DFT results

With DFT (HSE06), we obtain for rhombohedral NiCO3 [No. 167] a band gap of the HSE06 run from which G0W0 starts of 5.40 eV. Calculations on cubic TiNb3 intermetallic [No. 225] with r2SCAN yield a density of 7.60 g/cm³, an energy above competing phases of 43 meV/atom, a cohesive energy of 5.95 eV/atom and a states at Fermi level of 1.44 per eV per atom. Calculations on a neutral Si vacancy defect (next to 5 Si and 5 Ta) in monoclinic Ta3Ge2Si4 [No. 5] (27-atom simulation cell) with PBE yield a mean outward shift of the defect site's first shell of neighbours of -0.016 Å and a largest shift of a host atom of 0.118 Å. With r2SCAN, we obtain for hexagonal CaMgIn intermetallic [No. 189] a formation energy of -0.41 eV/atom. With optB86b-vdW, we obtain for 2H-MoSe2 a magnetic moment of 0.00 μB/atom. Calculations on rhombohedral (H3O)2NaAl3F12 [No. 166] with r2SCAN+rVV10 yield a density of 2.41 g/cm³, an energy above competing phases of 5 meV/atom and a cohesive energy of 4.56 eV/atom. With r2SCAN, we obtain for Be4ON2 [Fd-3m] a magnetic moment of 0.00 μB/atom. Calculations on trigonal Na2CdS2 (sodium cadmium sulfide) [No. 164] with r2SCAN yield a density of 3.48 g/cm³, an energy above competing phases of 129 meV/atom and a cohesive energy of 2.81 eV/atom. With PBEsol, we obtain for orthorhombic Sr2Ca2SiGe [No. 31] a hole mass (harmonic mean over directions) of 0.464 m_e. Calculations on the (1 0 0) facet of orthorhombic NiFe intermetallic [No. 59] (3.8 Å thick film) with LDA yield a density of states within about 0.2 eV of the Fermi level of 1.172 states/eV per atom, a spin polarisation near the Fermi level of -59.38 % and a largest spin moment on one atom of 2.891 μB. Calculations on rhombohedral CdFeOS [No. 160] with PBE+U yield a density of states within about 0.2 eV of the Fermi level of 0.081 states/eV per atom, a spin polarisation near the Fermi level of 73.53 % and a largest spin moment on one atom of 3.512 μB. Calculations on orthorhombic Be7TaO9F [No. 17] with r2SCAN yield a volume of 8.0 Å³/atom. Experimentally, CaZrO3 (Pnma) has a density of 4.621 g/cm³ (perovskite type, X-ray cell volume). Calculations on orthorhombic CaZrO3 [No. 62] with PBEsol yield a density of 4.68 g/cm³. With PBE, we obtain for trigonal Ni2PdGa2 intermetallic [No. 156] a magnetic moment of 0.00 μB/atom. Calculations on orthorhombic PaSiN3 [No. 62] with HSE06 yield a computed band gap of 2.48 eV. When LiNbO3 (R3c) at ambient pressure is measured, the density is 4.65 g/cm³ (single crystal, 298 K). When LiNbO3 (trigonal, R3c) at ambient pressure is measured, a = 5.148 Å (single crystal). With PBEsol, we obtain for trigonal LiNbO3 (at p = 16 GPa) a lattice constant a of 4.938 Å, a lattice constant c of 13.39 Å, a density of 5.208 g/cm³, a mean distance to the nearest neighbour of 1.877 Å, a shortest distance from Li to its first shell of neighbours of 1.913 Å and a longest distance from Li to its first shell of neighbours of 2.121 Å. Calculations on CdAg [Pm-3m] with PBEsol (remark: doubtful) yield a mean Fermi velocity of 14.60 10⁵ m/s. With PBE, we obtain for tetragonal Sn4SeTe3 [No. 123] ((001)-plane biaxial strain: -4.5%, cell clamped out of plane) an energy relative to the unstrained cell of 57.07 meV/atom and a mean in-plane stress, positive in tension of -7.232 GPa. Calculations on tetragonal MnV2O4 [No. 88] (gap: own, wavelength: 589, thickness: 500) with r2SCAN+U with independent particles and r2SCAN+U's gap, at long wavelengths yield a long-wave refractive index by independent particles of 2.36 and a long-wave birefringence by independent particles of 0.121. Calculations on Zr3Nb11C4 [P4mm] with r2SCAN yield a density of 7.84 g/cm³, an energy above competing phases of 50 meV/atom, a cohesive energy of 6.96 eV/atom and a states at Fermi level of 0.83 per eV per atom. Measurements on unstrained ZnS (F-43m) find a highest zone-centre phonon of 278 cm⁻¹ (at 16 K, by Raman scattering). Calculations on wurtzite ZnS [No. 186] (+1% strain along the [0001] axis, no transverse cell relaxation) with Stillinger-Weber (force field) (remark: without LO-TO splitting) yield a highest zone-center phonon of 470 cm-1. With r2SCAN+rVV10, we obtain for Cs2SiBr6 [Fm-3m] a density of 4.36 g/cm³, an energy above competing phases of 14 meV/atom and a cohesive energy of 3.09 eV/atom. Experiment gives RbGeBr3 (Pna21) a volume of 34.80 Å³/atom (diffraction). Calculations on cubic RbGeBr3 (temperature: 300) with PET-OMAD, anharmonic (SCPH), at 300 K (on a structure that the potential relaxed and DFT didn't) yield a volume at 300 K by SCPH in a learned potential of 33.38 Å³ per atom. With r2SCAN, for one domain at 0 K, we obtain for Na3Li4Zn3Cl13 [P63] a size of the longitudinal piezoelectric coefficient d along c of 5.9 pC/N. With HSE06, we obtain for CsAu3S2 [P-3m1] a computed least direct gap of 2.70 eV. With r2SCAN+rVV10, we obtain for monoclinic RhTeI [No. 12] an exfoliation energy of 17.5 meV/Å². Calculations on rock-salt CdO (biaxially strained by +0.75% in the (111) plane) with PBEsol yield an energy relative to the unstrained cell of 0.893 meV/atom and a mean in-plane stress, positive in tension of 1.454 GPa. Calculations on the (0 0 1) facet of tetragonal LaBiO3 (lanthanum bismuth oxide) [No. 129] with r2SCAN+D4 yield a surface energy of 0.19 J/m2. With r2SCAN, we obtain for tetragonal BaAu2Si2 (barium gold silicide) [No. 139] a density of 8.82 g/cm³, a cohesive energy of 4.08 eV/atom and a states at Fermi level of 0.45 per eV per atom. With HSE06@PBE, we obtain for RuOS [Pmn21] a computed smallest direct gap of 2.869 eV. Calculations on orthorhombic Ga5As2PS3 [No. 25] with r2SCAN yield a static dielectric constant of 10.8. Calculations on cubic Pd6InPb intermetallic [No. 225] with r2SCAN yield a density of 12.14 g/cm³, an energy above competing phases of 19 meV/atom, a cohesive energy of 4.12 eV/atom and a states at Fermi level of 0.65 per eV per atom.